Calculated properties

crystal, space group, system, measured, functional, result
Sc6Au5Ga, Cmmm, -, -, r²SCAN, energy above hull 4 meV/atom; cohesive energy 4.50 eV/atom; states at Fermi level 0.56 per eV per atom; unenhanced Sommerfeld coefficient 15.8 mJ/(mol K²); density 9.48 g/cm³; formation energy with spin-orbit coupling -0.855 eV/atom
Ti3Ag5, Amm2, -, -, PBEsol+DMFT, electronic heat capacity coefficient γ 70.360 mJ/(mol K²)
TaFeIrAl, F-43m, -, -, PBEsol+DMFT, electronic heat capacity coefficient γ 39.192 mJ/(mol K²)
NiCu5, Cmmm, -, -, r²SCAN, energy above hull 14 meV/atom; cohesive energy 4.01 eV/atom; states at Fermi level 0.35 per eV per atom; unenhanced Sommerfeld coefficient 4.98 mJ/(mol K²); density 9.28 g/cm³
Ta7Ni, Pm-3, -, -, PBEsol+DMFT, electronic heat capacity coefficient γ 30.960 mJ/(mol K²)
Rb5Pu3O12, P-62m, -, -, r²SCAN, energy above hull 12 meV/atom; cohesive energy 4.81 eV/atom; states at Fermi level 0.23 per eV per atom; unenhanced Sommerfeld coefficient 10.6 mJ/(mol K²); density 5.96 g/cm³; formation energy with spin-orbit coupling -2.506 eV/atom
CaNiAg, Imma, -, -, r²SCAN, energy above hull 103 meV/atom; cohesive energy 3.31 eV/atom; states at Fermi level 0.43 per eV per atom; unenhanced Sommerfeld coefficient 3.06 mJ/(mol K²); density 6.25 g/cm³
LaYPdGa, Amm2, -, -, r²SCAN, energy above hull 66 meV/atom; cohesive energy 4.49 eV/atom; states at Fermi level 0.67 per eV per atom; unenhanced Sommerfeld coefficient 6.36 mJ/(mol K²); density 6.67 g/cm³
nickel orthosilicate olivine (Ni2SiO4), -, -, "heat capacity 123 J/(mol K) (olivine, 298 K, adiabatic calorimetry)", r2SCAN+U, isochoric heat capacity (50 K) 10.5 J/(mol K); isochoric heat capacity (100 K) 41.3 J/(mol K); isochoric heat capacity (200 K) 92.4 J/(mol K); isochoric heat capacity (298 K) 121.8 J/(mol K); isochoric heat capacity (600 K) 156.1 J/(mol K); isochoric heat capacity (1000 K) 167.3 J/(mol K)
Mn2Ni9Ir, P4/mmm, -, -, r²SCAN, energy above hull 17 meV/atom; cohesive energy 4.75 eV/atom; states at Fermi level 0.64 per eV per atom; unenhanced Sommerfeld coefficient 18.1 mJ/(mol K²); density 10.09 g/cm³; formation energy with spin-orbit coupling -0.131 eV/atom
Sr2Pt2Cu, Immm, -, -, r²SCAN, energy above hull 0.0 meV/atom; cohesive energy 4.49 eV/atom; states at Fermi level 0.31 per eV per atom; unenhanced Sommerfeld coefficient 3.65 mJ/(mol K²); density 9.20 g/cm³; formation energy with spin-orbit coupling -0.692 eV/atom
Sr6Y3Cu8FeO22, P2/m, -, -, r2SCAN+U, energy above hull 21 meV/atom; states at Fermi level 0.07 per eV per atom; unenhanced Sommerfeld coefficient 6.4 mJ/(mol K²); density 5.82 g/cm³
Y2Rh5Zn2Sb, P4/mbm, -, -, r²SCAN, energy above hull 20 meV/atom; cohesive energy 4.82 eV/atom; states at Fermi level 0.43 per eV per atom; unenhanced Sommerfeld coefficient 10.1 mJ/(mol K²); density 9.34 g/cm³; formation energy with spin-orbit coupling -0.718 eV/atom
Eu5Pt4, Pnma, -, -, r²SCAN, energy above hull 0.0 meV/atom; cohesive energy 4.74 eV/atom; states at Fermi level 1.00 per eV per atom; unenhanced Sommerfeld coefficient 21.15 mJ/(mol K²); density 11.23 g/cm³; formation energy with spin-orbit coupling -0.972 eV/atom
LaHfSbO6, P2_1/c, -, -, "PET-MAD, harmonic, on a structure that the potential relaxed and DFT didn't", ratio of the lowest phonon gap's upper edge to its lower (1 if there is no gap) by a learned potential 1; zero-point energy by a learned potential 64.3 meV per atom; vibrational entropy at 298 K by a learned potential 181.8 J/(mol K)
Fe7Co8Sn, Pm-3m, -, -, "r2SCAN, harmonic", ratio of the lowest phonon gap's upper edge to its lower (1 if there is no gap) by r2SCAN 1; zero-point energy by r2SCAN 41.0 meV per atom; vibrational entropy at 298 K by r2SCAN 410 J/(mol K)
Cs3MnCl5, I4/mcm, -, -, r2SCAN+U+rVV10, vibrational entropy (50 K) 92.7 J/(mol K); vibrational entropy (100 K) 200.7 J/(mol K); vibrational entropy (200 K) 335.7 J/(mol K); vibrational entropy (298 K) 421.2 J/(mol K); vibrational entropy (600 K) 575.1 J/(mol K); vibrational entropy (1000 K) 689.4 J/(mol K)
MgIn2O4, Imma, -, -, r²SCAN, vibrational entropy (50 K) 7.7 J/(mol K); vibrational entropy (100 K) 30.8 J/(mol K); vibrational entropy (200 K) 86.1 J/(mol K); vibrational entropy (298 K) 135.1 J/(mol K); vibrational entropy (600 K) 240.8 J/(mol K); vibrational entropy (1000 K) 326.2 J/(mol K)
Y2MgSn, P4/mmm, -, -, r²SCAN, energy above hull 109 meV/atom; cohesive energy 3.80 eV/atom; states at Fermi level 0.56 per eV per atom; unenhanced Sommerfeld coefficient 5.28 mJ/(mol K²); density 5.04 g/cm³; formation energy with spin-orbit coupling -0.502 eV/atom
B31 nickel monosilicide (NiSi), -, +6.75% shear strain between [001] and [010], unstrained NiSi (Pnma): Sommerfeld coefficient 1.73 mJ/(mol K²), PBEsol+DMFT, electronic heat capacity coefficient γ 1.394 mJ/(mol K²)
MgRuIrO6, P-31c, -, -, r²SCAN, isochoric heat capacity (50 K) 13.5 J/(mol K); isochoric heat capacity (100 K) 49.5 J/(mol K); isochoric heat capacity (200 K) 123.3 J/(mol K); isochoric heat capacity (298 K) 165.6 J/(mol K); isochoric heat capacity (600 K) 207.0 J/(mol K); isochoric heat capacity (1000 K) 217.8 J/(mol K)
Sr3Zn2Bi4, C2/m, -, -, "r2SCAN+rVV10, harmonic, at constant volume", harmonic heat capacity at 298 K by r2SCAN 220.5 J/(mol K)
RbVTe2, C2/c, -, -, r2SCAN+rVV10, energy above hull 59 meV/atom; cohesive energy 3.47 eV/atom; states at Fermi level 0.15 per eV per atom; unenhanced Sommerfeld coefficient 1.40 mJ/(mol K²); density 4.47 g/cm³; formation energy with spin-orbit coupling -0.768 eV/atom
ZnIn5Se8, F-43m, -, -, r2SCAN+rVV10, energy above hull 45 meV/atom; cohesive energy 3.27 eV/atom; states at Fermi level 0.20 per eV per atom; unenhanced Sommerfeld coefficient 6.6 mJ/(mol K²); density 5.84 g/cm³